{"compound": "rhombohedral NiHfO3", "space_group": "R3c", "method": "r2SCAN+U", "volume [Å³/atom]": 11.2}
{"compound": "trigonal La2AgIn3", "space_group": "P3m1", "method": "DFT-PBEsol", "volume [Å³/atom]": 26.6}
{"compound": "rhombohedral ZrRh4Ga3", "space_group": "R-3m", "system": "+2% isotropic strain within the (0001) plane", "method": "DFT-PBEsol", "volume [Å³/atom]": 14.7}
{"compound": "rhombohedral ordered RbIn0.5Ga0.5F3", "space_group": "R-3", "method": "DFT-r2SCAN", "volume [Å³/atom]": 17.8}
{"compound": "CuC2N3", "space_group": "Cmcm", "method": "HSE06+D3", "volume [Å³/atom]": 14.5}
{"compound": "triclinic K2Np3O8(TeO3)2", "space_group": "P-1", "method": "r2SCAN+U", "volume [Å³/atom]": 16.9}
{"compound": "Cs3KPd2H4", "space_group": "Amm2", "method": "DFT-r2SCAN", "volume [Å³/atom]": 25.6}
{"compound": "monoclinic CdZn2SSe2", "space_group": "Cm", "method": "PET-OMAD-S (machine-learned potential)", "volume [Å³/atom]": 23.0}
{"compound": "monoclinic Zn3HfTi2N6", "space_group": "C2/m", "method": "PET-OMat-S (machine-learned potential)", "volume [Å³/atom]": 10.8}
{"compound": "orthorhombic Sc3CSe2", "space_group": "Immm", "method": "DFT-r2SCAN", "volume [Å³/atom]": 17.8}
{"compound": "triclinic SeO2", "space_group": "P1", "method": "r2SCAN+D3(BJ)", "volume [Å³/atom]": 15.7, "experimental value": "SeO2 (P42/mbc): volume 14.75 Å³/atom (286 K, diffraction)"}
{"compound": "orthorhombic BaMnSe2", "space_group": "Pnma", "method": "DFT-r2SCAN", "volume [Å³/atom]": 29.1}
{"compound": "HfZrCTe", "space_group": "P-6m2", "method": "rSCAN", "volume [Å³/atom]": 17.8}
{"compound": "Tl2Au2ThTe4", "space_group": "C2/m", "method": "r2SCAN+rVV10", "volume [Å³/atom]": 30.9}
{"compound": "CsCl-type TlI", "space_group": "Pm-3m", "method": "LAK", "volume [Å³/atom]": 41.5, "experimental value": "volume 36.99 Å³/atom (diffraction)"}
{"compound": "monoclinic Y2Nb2CSi2", "space_group": "C2/m", "method": "PET-OMat-S (machine-learned potential)", "volume [Å³/atom]": 18.8}
{"compound": "monoclinic GeHfO3", "space_group": "P21/m", "method": "mBEEF", "volume [Å³/atom]": 13.5}
{"compound": "cubic Au3B7O13Cl", "space_group": "F-43c", "method": "DFT-r2SCAN", "volume [Å³/atom]": 9.9}
{"compound": "tetragonal MgY2GaO", "space_group": "P4/mmm", "method": "MACE-MPA-0 (machine-learned potential)", "volume [Å³/atom]": 19.2}
{"compound": "orthorhombic YZr2N3", "space_group": "Immm", "method": "DFT-r2SCAN", "volume [Å³/atom]": 12.8}
{"compound": "hexagonal CsVCl3", "space_group": "P63/mmc", "method": "N12", "remark": "doubtful: the run may have ended in a false, metastable or unconverged electronic or spin state", "volume [Å³/atom]": 26.8, "experimental value": "volume 27.28 Å³/atom (diffraction)"}
{"compound": "monoclinic GaAlB2As3P", "space_group": "Pm", "method": "DFT-r2SCAN", "volume [Å³/atom]": 17.6}
{"compound": "WNi8", "space_group": "I4/mmm", "method": "DFT-r2SCAN", "volume [Å³/atom]": 10.9}
{"compound": "Ce4O4S3", "space_group": "Pbam", "method": "DFT-r2SCAN", "volume [Å³/atom]": 18.2, "experimental value": "volume 17.91 Å³/atom (diffraction)"}